{"formula": "trigonal BaCa(SO4)2", "sg": "P321, #150", "xc": "r2SCAN", "average volume per atom [Å³ per atom]": 15.7}
{"formula": "TiSiC2", "sg": "P-4m2", "xc": "rSCAN", "average volume per atom [Å³ per atom]": 11.7}
{"formula": "orthorhombic ThRhPtGaSi", "sg": "Cmme, #67", "case": "without spin polarization", "xc": "r2SCAN", "average volume per atom [Å³ per atom]": 18.2}
{"formula": "orthorhombic CsBO2 (cesium metaborate)", "sg": "Cmc2_1, #36", "xc": "r2SCAN+rVV10", "average volume per atom [Å³ per atom]": 17.8, "experimental value": "CsBO2 (R-3c): volume 18.71 Å³/atom (diffraction)"}
{"formula": "trigonal TaNb2CN2", "sg": "P3m1, #156", "xc": "PBEsol", "average volume per atom [Å³ per atom]": 10.8}
{"formula": "NaInSn2", "sg": "P212121", "xc": "r2SCAN", "average volume per atom [Å³ per atom]": 30.1}
{"formula": "Rb2CaH4", "sg": "I4/mmm", "xc": "r2SCAN", "average volume per atom [Å³ per atom]": 21.2, "experimental value": "volume 21.43 Å³/atom (diffraction)"}
{"formula": "orthorhombic LaAu3CdIn3", "sg": "Pmm2, #25", "xc": "r2SCAN", "average volume per atom [Å³ per atom]": 23.7}
{"formula": "tetragonal Ba2HfZrO6", "sg": "P4/mmm, #123", "xc": "PBE", "average volume per atom [Å³ per atom]": 15.0}
{"formula": "tetragonal Cu4SiO4", "sg": "I-4m2, #119", "xc": "r2SCAN", "average volume per atom [Å³ per atom]": 14.5}
{"formula": "orthorhombic La2NCl3", "sg": "Ibam, #72", "case": "under biaxial strain of +0.5% in the (001) plane", "xc": "PET-MAD-S 1.6 (machine-learned potential)", "average volume per atom [Å³ per atom]": 24.7}
{"formula": "rhombohedral WMoGe", "sg": "R3m, #160", "xc": "r2SCAN", "average volume per atom [Å³ per atom]": 15.9}
{"formula": "hexagonal CaTaN2", "sg": "P6_3/mmc, #194", "xc": "r2SCAN+rVV10", "average volume per atom [Å³ per atom]": 11.9}
{"formula": "tetragonal AcIr4B4", "sg": "P4_2/n, #86", "xc": "PBEsol", "average volume per atom [Å³ per atom]": 13.2}
{"formula": "tetragonal Ra2HgSe2", "sg": "P4/nmm, #129", "xc": "HSEsol", "average volume per atom [Å³ per atom]": 35.8}
{"formula": "InSb (indium antimonide)", "xc": "PBEsol", "average volume per atom [Å³ per atom]": 34.7, "experimental value": "volume 33.85 Å³/atom (diffraction)"}